DFT results

Formula; Space group; Case; Method; Remark; Net moment [μB per atom]; experiment
SnCuNiRh; F4̄3m; using the RhNiCuGa cell parameters; r²SCAN; doubtful: the cells may be in different spin or electronic states, so their differences needn't come from the stated change; 0.06; -
Ag₂Cu₂Co; P3m1; pressurized to 16 GPa; GGA-PBEsol; -; 0.24; -
Fe₇Zr₂; C2/m; -; mBEEF; -; 1.66; -
Sc5CoGa4; P4/mmm; -2% biaxial strain in the (001) plane; GGA-PBEsol; -; 0.06; -
V₃FeMnO₁₀; C2/m; -; PBE+U; -; 0.00; -
TaRuZnO₆; P4₂nm; -; r²SCAN; -; 0.00; -
FeZnF₄; Cmmm; -; r2SCAN+U; -; 0.00; -
KMnP; P4/nmm; -; r²SCAN; -; 0.00; -
Tl4Mn3Cl10; I4/mmm; -; r2SCAN+U+rVV10; -; 0.00; -
MoSn₂Ba₃O₉; C2/m; -; r2SCAN+U; -; 0.00; -
Cr3Ir; Pm-3n; -; GGA-PBEsol; -; 0.00; -
SnTl₂KBr₆; P2₁/c; -; r2SCAN+rVV10; -; 0.00; -
Li3Mn3TiO8; P-1; -; r2SCAN+U; -; 0.27; -
VTa₂O₆; P4₂/mnm; +3% biaxial (001) strain at constant perpendicular cell length; r²SCAN; not the ground state; 0.33; -
Fe₃Pt; R3̄m; -; PBEsol+SOC; -; 2.10; Fe0.75Pt0.25 (Pm-3m): saturation moment per atom = 2.15 μB
Sn₂VTiO₈; Immm; -; LDA; -; 0.08; -
TcRb₆P₄; P6₃mc; -; r2SCAN+rVV10; -; 0.00; -
Ni₂PdCu₃Fe₆; P4/mmm; -; GGA-PBEsol; -; 1.46; -
Mo₄ZrZn₂N₈; P2/c; -; r²SCAN; -; 0.00; -
PtNi3; R-3m; -; HSE12s; doubtful: the cell isn't fully relaxed; 0.83; Ni0.75Pt0.25 (alloy): saturation moment per atom = 0.44 μB
Mg₄Eu₃Sr; P4/mmm; -; GGA-PBEsol; -; 2.69; -
Sc₂GeS; R3̄m; -; r²SCAN; -; 0.00; -
SnMnMo₂N; P4/mmm; -; r²SCAN; -; 0.37; -
In₄CdSb₄Se; R3m; -; r2SCAN+rVV10; -; 0.00; -